Values from experiment

[lab-measured] AlAs (F-43m, 8 atoms per cell): conventional cell volume = 181.5 Å³
[lab-measured] CsNO3 (P31, 45 atoms per cell, diffraction): conventional cell volume = 809.9 Å³
[lab-measured] Ni2B (I4/mcm, 12 atoms per cell, XRD): conventional cell volume = 105.8 Å³
[lab-measured] V2AlC (P63/mmc, Z = 2, powder, XRD): conventional cell volume = 96.36 Å³
[lab-measured] ZnS (wurtzite, P63mc, 4 atoms per cell, artificial material, X-ray diffraction): conventional cell volume = 78.41 Å³
[lab-measured] C3H8O3N2 (P21/c, 64 atoms per cell, 150 K, diffraction): conventional cell volume = 526.4 Å³
[lab-measured] KSr4B3O9 (Ama2, Z = 4, 295 K, diffraction): conventional cell volume = 911.1 Å³
[lab-measured] PdHf2 (C11b, I4/mmm, 6 atoms per cell): conventional cell volume = 116.9 Å³
[lab-measured] Ca3BN3 (P4/mmm, 7 atoms per cell, diffraction): conventional cell volume = 103.5 Å³
[lab-measured] NaZn13 (Fm-3c, 112 atoms per cell, diffraction): conventional cell volume = 1847 Å³
[lab-measured] Ba0.5Sr0.5MnO3 (alloy, 4H hexagonal perovskite, P63/mmc, Z = 4, 300 K, powder XRD): conventional cell volume = 243.9 Å³
[lab-measured] LaRu4P12 (Im-3, 34 atoms per cell, powder): conventional cell volume = 523.7 Å³